Within a Pourbaix diagram (r2SCAN, with tabulated energies of ions and oxides), LiAlC [#62] (pH: 7) is found to have a ΔG_pbx (pH 7, 1.23 V) of 5.38 eV/atom and a fraction of non-O, non-H atoms dissolved or released as gas at pH 7 and 1.23 V of 67 %. Ca7SnGe16O40 [#8] (pH: 7) was studied in a Pourbaix diagram (r2SCAN, with tabulated energies of ions and oxides), where its ΔG_pbx (pH 7, 1.23 V) equals 0.14 eV/atom, its fraction of non-O, non-H atoms dissolved or released as gas at pH 7 and 1.23 V equals 96 % and its Pilling–Bedworth ratio for the O-containing solids formed at pH 7 and 1.23 V equals 0.1.